DFT results

We ran DFT (PBE) on ordered NaI₀.₅Cl₀.₅ (space group P4/mmm) and found that its volume is 29.4 Å3/atom.
When unstrained LuH2 (Fm-3m) is measured, the volume is 10.62 Å³/atom (diffraction). We ran r2SCAN meta-GGA on cubic lutetium dihydride (+1.5% biaxial strain in the (001) plane) and found that its volume is 10.6 Å3/atom.
When HfH₂Br₂ (space group P3̄m1) is calculated with optB86b-vdW, the volume is 15.6 Å3/atom.
We ran DFT (PBE) on LaYFe4B4 (space group P4/mmm) and found that its volume is 13.0 Å3/atom.
Experimentally, TiSe (P63/mmc) has a volume of 17.06 Å³/atom (diffraction). When titanium monoselenide (space group P6̄m2) is calculated with r2SCAN meta-GGA, the volume is 17.1 Å3/atom.
When Ba₂SiO₃S (space group R3̄m) is calculated with DFT (PBE), the volume is 22.7 Å3/atom.
When ordered KI₀.₂₅Cl₀.₇₅ (space group Pm3̄m) is calculated with DFT (PBEsol), the volume is 34.3 Å3/atom.
When K2MnFeF6 (space group Immm) is calculated with r²SCAN+U, the volume is 14.3 Å3/atom.
When Sr2CoSbO6 (space group P-1) is calculated with r²SCAN+rVV10, the volume is 12.3 Å3/atom.
When OsS2 (Pa-3) is measured, the volume is 14.79 Å³/atom (diffraction). We ran PET-OMAD-S (machine-learned potential) on osmium disulfide (space group Pnnm) and found that its volume is 15.2 Å3/atom.
We ran r²SCAN+rVV10 on potassium hexachlorotantalate(V) (space group I4̄) and found that its volume is 28.7 Å3/atom.
As measured, HI3O8 (P21/c) has a volume of 13.78 Å³/atom (299 K, diffraction). When HI3O8 (space group P21/c) is calculated with r²SCAN+D4, the volume is 13.6 Å3/atom.
We ran r2SCAN meta-GGA on RbNa₂Zn₃As₃ (space group P6₃/mmc) and found that its volume is 23.8 Å3/atom.
When K₃BaMgSn (space group Cmcm) is calculated with r2SCAN meta-GGA, the volume is 55.8 Å3/atom.
We ran DFT (PBE) on Mn₃Fe₂OsPt₄ (space group P4/mmm) and found that its volume is 14.1 Å3/atom.
When Gd₇Rh₃ (space group P6₃mc) is calculated with r2SCAN meta-GGA, the volume is 26.4 Å3/atom.
As measured, Rb2PtC2 (P-3m1) has a volume of 26.08 Å³/atom (diffraction). We ran DFT (PBEsol) on Rb₂PtC₂ (space group P3̄m1) and found that its volume is 25.7 Å3/atom.
We ran DFT (PBE) on Ta₄Os₂B₃ (space group Cmcm) and found that its volume is 12.8 Å3/atom.
We ran r2SCAN meta-GGA on Ag₃ReO₅ (space group R3̄) and found that its volume is 16.9 Å3/atom.
In experiments on SnO (P4/nmm), the volume is 17.48 Å³/atom (diffraction). We ran r²SCAN+rVV10 on stannous oxide (space group Pbca) and found that its volume is 19.6 Å3/atom.
We ran r2SCAN meta-GGA on SrAlSi (space group P6̄m2) and found that its volume is 24.9 Å3/atom.
Experiment gives HgZn(AsO4)(OH) (Pnma) a volume of 11.56 Å³/atom (295 K, diffraction). When HgZn(AsO₄)(OH) (space group Pnma) is calculated with r²SCAN+rVV10, the volume is 11.4 Å3/atom.
We ran r2SCAN meta-GGA on Mg₅Cu₂Ge (space group I4/mcm) and found that its volume is 18.4 Å3/atom.
We ran r²SCAN+U on delafossite AgCoO2 (space group R-3m) and found that its volume is 10.9 Å3/atom.